| Formula | Space group | System | Functional | Cell volume per atom [Å^3/atom] | measured |
|---|---|---|---|---|---|
| C-type InP3O9 | Cc | - | r²SCAN | 13.3 | - |
| KAuSe2 | P4/mbm | -1% biaxial strain in the (100) plane | GGA-PBEsol | 26.8 | unstrained KAuSe2 (P4/mbm): volume 27.16 Å³/atom (diffraction) |
| AgIn<sub>3</sub>Sb<sub>2</sub>Te<sub>2</sub> | P-4m2 | ε<sub>biax</sub> = +3% in the (001) plane | GAM | 39.2 | - |
| HfSTe | P-3m1 | randomly mixed alloy | r2SCAN+rVV10 | 27.5 | - |
| ScMn<sub>6</sub>As<sub>4</sub> | P-6m2 | - | r²SCAN | 16.2 | - |
| CaV5O7 | P21 | - | r2SCAN+U | 10.4 | - |
| AlIn<sub>7</sub>Se<sub>8</sub> | Cm | - | r2SCAN+D3(BJ) | 29.0 | - |
| trigonal intermetallic NbWMn₄ | P-3m1 | (0001) plane strained biaxially by +1% | HSE | 12.4 | - |
| Ta<sub>2</sub>V<sub>3</sub>Cr | R-3m | - | r²SCAN | 14.6 | - |
| Sn3(BF4)F5 | P21/c | - | r2SCAN+rVV10 | 15.1 | volume 16.17 Å³/atom (diffraction) |
| Ti3Al5 | P4/mmm | - | BEEF-vdW | 16.2 | - |
| MgSnSbBi | R3m | - | r²SCAN | 36.1 | - |
| NaTbSe2 | R-3m | - | MACE-MPA-0 (machine-learned potential) | 26.4 | - |
| Ac<sub>2</sub>ZnO<sub>2</sub> | I4/mmm | - | r²SCAN | 24.6 | - |
| Ba<sub>3</sub>Hf<sub>2</sub>ZrO<sub>9</sub> | P-3m1 | - | r²SCAN | 14.7 | - |
| TaNb<sub>2</sub>Sb<sub>3</sub> | Imm2 | P = 1.5 GPa | HSEsol | 20.2 | - |
| CdLaPt<sub>2</sub>Al<sub>2</sub> | P-3m1 | - | r²SCAN | 20.0 | - |
| Rb<sub>4</sub>Np<sub>3</sub>PuO<sub>12</sub> | C2/m | - | r2SCAN+U | 16.2 | - |
| Cs<sub>2</sub>MgSn | P6<sub>3</sub>/mmc | - | r2SCAN+rVV10 | 44.2 | - |
| BaZrN2 | P4/nmm | - | HSE | 18.1 | - |
| BaAgNiAl<sub>5</sub> | C2/m | -0.75% uniaxial strain parallel to [010] | PET-MAD-S 1.6 (machine-learned potential) | 19.4 | - |
| CuScSeTe | R3m | - | MACE-MPA-0 (machine-learned potential) | 27.3 | - |
| PtRh<sub>4</sub>Ti<sub>5</sub> | P4/mmm | - | LDA | 14.4 | - |
| Ca₂YMn₃O₉ | Pnma | - | r2SCAN+U | 10.7 | - |